First-principles data

r²SCAN+U gives CrAsO4 (chromium arsenate) in Imma, no. 74 a ΔHf of -1.8 eV/atom. Measurements on CrAsO4 (phase not stated) find a formation enthalpy of -1062.1 kJ/mol (298.15 K).
r2SCAN predicts that LaNi5Sb3 in P4/mmm has a ΔHf of -0.4 eV/atom.
r2SCAN gives Mn5SiC in Cmcm, no. 63 a ΔHf of -0.2 eV/atom.
r2SCAN predicts that SrMg2Se3 in Cmc21 has a ΔHf of -1.7 eV/atom.
r²SCAN+rVV10 gives Co2PdNb4Se12 in C2/m a ΔHf of -0.8 eV/atom.
optB86b-vdW gives Ca3Cu2O4Br2 in I4/mmm, no. 139 a ΔHf of -2.0 eV/atom.
r2SCAN predicts that SrOs2Ge2 in I4/mmm, no. 139 has a ΔHf of -0.3 eV/atom.
r2SCAN gives Mg4Cu3As4 in P-42m, no. 111 a ΔHf of -0.5 eV/atom.
r2SCAN predicts that LiV3O6 in Cm, no. 8 has a ΔHf of -2.6 eV/atom.
r2SCAN gives Ca2TiF6 in P-3m1, no. 164 a ΔHf of -3.9 eV/atom.
r2SCAN gives YOs4Sb12 in Im-3, no. 204 a ΔHf of -0.2 eV/atom.
PBE gives HfWVC3 in P3m1, no. 156 (remark: doubtful: it includes the strain energy of another functional's geometry) a ΔHf of -0.4 eV/atom.
PBE predicts that CuAlTe2 in I-42d has a ΔHf of -0.3 eV/atom.
r2SCAN predicts that Li3SrCo2P3 in P4mm has a ΔHf of -0.7 eV/atom.
r2SCAN gives Na2BiAuCl6 in R3 a ΔHf of -1.3 eV/atom.
vdW-DF-cx predicts that TaWMoIr in F-43m, no. 216 has a ΔHf of -0.1 eV/atom.
LDA predicts that alpha-tantalum hemicarbide in P-3m1, no. 164 has a ΔHf of -0.6 eV/atom. In experiments on Ta2C (P-3m1), the formation enthalpy is -213.4 kJ/mol (hexagonal, 298 K).
PBE predicts that gamma titanium aluminide has a ΔHf of -0.4 eV/atom. In experiments on TiAl (P4/mmm), the formation enthalpy is -72.7 kJ/mol.
r²SCAN+rVV10 gives Ba2SnTe3 in Pmn21 a ΔHf of -1.5 eV/atom.
r2SCAN predicts that Rb2PdI5 in C2/m, no. 12 has a ΔHf of -1.0 eV/atom.
r²SCAN+rVV10 gives Pd5Cl14 in P-1, no. 2 a ΔHf of -0.7 eV/atom.
r2SCAN predicts that Zr3Mo3GeP2 in P-62m, no. 189 has a ΔHf of -0.9 eV/atom.
r2SCAN gives Ru2PdBe2 in I4/mmm a ΔHf of -0.3 eV/atom.
r²SCAN+rVV10 predicts that Ga2ZrS4 in P3m1 has a ΔHf of -1.2 eV/atom.